compound	symmetry	system	method	remark	ω_max(Γ) [cm^-1]	observed
CsBeAs	P63/mmc	-	vdW-DF3-opt1	without LO-TO splitting	524	-
2H delafossite AgAlO₂	-	(112̄0)-plane biaxial strain: +1.5%	r2SCAN+D3(BJ)	without LO-TO splitting	796	unstrained AgAlO2 (3-layer polytype, R-3m): highest zone-centre phonon = 711 cm⁻¹ (powder, Raman)
ZnRuTaO₆	P4₂nm, No. 102	-	DFT (r2SCAN)	without LO-TO splitting	847	-
YIn₂S₃	P3̄m1, No. 164	-	hybrid DFT (HSE06)	without LO-TO splitting	261	-
Hf2IrPd	Fm-3m	on the lattice of Hf2MnPd	DFT (PBEsol)	without LO-TO splitting	157	-
PuGa	Pm3̄m, No. 221	-	PET-OMat-S (machine-learned potential)	without LO-TO splitting	138	-
Tl₃(CO₃)F	P6₃/m, No. 176	-	DFT (r2SCAN)	has imaginary modes; without LO-TO splitting	1378	-
HgZn2S2Se	Imm2	-	DFT (PBEsol)	without LO-TO splitting	300	-